Calculated properties

RbAuH (space group Cmmm) by r2SCAN+rVV10 => electron mass parallel to the b-axis 0.26 m₀, electron m* (∥ a) 0.48 m₀, m_e*[001] 0.48 m₀
Rb2MoCl4Br2 (space group I4/mmm, tetragonal) by r2SCAN+rVV10 => net magnetization 0.22 μB/atom
CsKGa2H8 (space group R-3, rhombohedral) by DFT-r2SCAN => atomic volume 18.4 Å3/atom
Ni5GaSi (space group P4/mmm) by DFT-r2SCAN => silicon 3p occupation number per atom 3.2, occupied Si 3p band center relative to the Fermi level -4.18 eV
NbSb (space group Cmcm, orthorhombic) by DFT-r2SCAN => average QTAIM atomic volume of Nb 16.7 Å3, average QTAIM atomic volume of Sb 24.5 Å3
CsKLiCl3 (space group Cmcm, orthorhombic) by r2SCAN+rVV10 shifted to the HSE06 gap => refractive index at 589 nm for light polarized along a 1.59, real part of the refractive index for E ∥ b at 589 nm 1.59, n_c(589 nm) 1.58
SrMn2S4 (space group Fdd2, orthorhombic) by DFT-r2SCAN => arithmetic mean of the phonon frequencies 200 cm-1, Debye temp. (from avg. phonon frequency) 384 K, largest gap in the vibrational density of states (VDOS) 14 cm-1, zero-point vibrational energy (ZPVE) 37.2 meV per atom, specific heat capacity at constant volume c_V (T = 298 K) 0.489 J g⁻¹ K⁻¹
KBa4Bi3O (space group Fmmm, orthorhombic), Y_{Ba} defect, sublattice concentration 1/16 by DFT-r2SCAN (remark: doubtful: it includes the strain energy of another functional's geometry) => ΔE_sub 0.53 eV
FeNi15Ge4 (space group P4/mmm, tetragonal) by DFT-r2SCAN => iron site moment 3.25 Bohr magnetons
Cd3Zn2TeSe4 (space group Imm2), holes by HSE06+SOC => S at carrier concentration 1e+18 cm⁻³ and T = 300 K 504 uV/K, S at carrier concentration 1e+19 cm⁻³ and T = 300 K 307 uV/K, S at carrier concentration 1e+20 cm⁻³ and T = 300 K 117 uV/K, S at carrier concentration 1e+21 cm⁻³ and T = 300 K 16 uV/K
AgRhPbS4 (space group Imma, orthorhombic) by PET-OMAD-S (machine-learned potential) => Voigt–Reuss–Hill shear modulus 26.61 GPa, modulus of elasticity (Hill average) 71.19 GPa, Poisson's ratio (Voigt–Reuss–Hill average) 0.338, longitudinal acoustic velocity (polycrystalline average) 4.157 km/s, speed of sound (shear waves, polycrystal) 2.059 km/s, Debye temperature from elastic constants 250.8 K
CoPt3Al12 (space group P4/mmm, tetragonal), (001) in-plane biaxial strain of -2.25%, no out-of-plane cell relaxation by DFT-PBEsol (remark: doubtful) => strain energy 16.40 meV per atom
Sr6YMn(BO3)6 (space group P-1) by r2SCAN+U => paramagnetic Curie temperature θ_p -0.70 K
Mg3Al2Si3O12 (space group Ia-3d, cubic) by PBE0 => unit-cell edge length a 11.445 Å [expt.: a = 11.459 Å (298 K, X-ray powder diffraction at 25 °C)]
Te2BiAsCl2 (space group Cm, monoclinic) by rVV10 => atomic volume 30.7 Å3/atom
tetragonal FeNi (100)/cubic Ir3Ge7 (110) junction by r2SCAN+rVV10 => ideal work of separation 3.14 J/m², shortest nearest-neighbour distance across the interface 2.47 Å, Φ(FeNi) − Φ(Ir3Ge7) -0.82 eV
sodium orthostannate (Na4SnO4) (space group Cmcm, orthorhombic) by r2SCAN+SOC => r2SCAN E_g w/ SOC 2.66 eV
ScMnGa (space group P6_3/mmc, hexagonal) by DFT-r2SCAN => gallium 4p occupation number per atom 2.9, occupied Ga 4p band center relative to the Fermi level -2.30 eV
FeInIrO6 (space group P-31c, trigonal) by r2SCAN+U => distance to the convex hull 145 meV per atom, D_calc 7.57 g/cm^3, energy of formation including the spin-orbit interaction -1.236 eV per atom
Bi3SbS6 (space group P21/m) by r2SCAN+rVV10 and r2SCAN => wavenumber ν̃ of the most intense IR line 94 cm-1, band strength A of the most intense IR absorption 2899 km/mol, summed IR intensity ΣI_IR 8302 km/mol, maximum polar-mode LO frequency ω_LO 312 cm-1
pyrite-type MgSe2 (space group Pa-3, cubic), O_{Se} defect by r2SCAN with HSE06 band edges => charge-state transition level (-1/0) referenced to the VBM 1.14 eV, charge-state transition level (-1/0) under the CBM 1.50 eV, charge-state transition level (-2/-1) referenced to the VBM 1.46 eV, charge-state transition level (-2/-1) under the CBM 1.18 eV
CsTi3Bi4 (space group R-3m, rhombohedral) by r2SCAN+rVV10 => bulk elastic modulus 39 GPa
Bi2Te3 (space group C2/m) by r2SCAN+rVV10 => atomic volume 34.7 Å3/atom [expt.: Bi2Te3 (R-3m): volume 33.87 Å³/atom (diffraction)]
hexagonal Hf2S (10-12)/tetragonal MgSiAs2 (110) junction by r2SCAN+rVV10 => shortest nearest-neighbour distance across the interface 2.60 Å, interface dipole -0.359 eV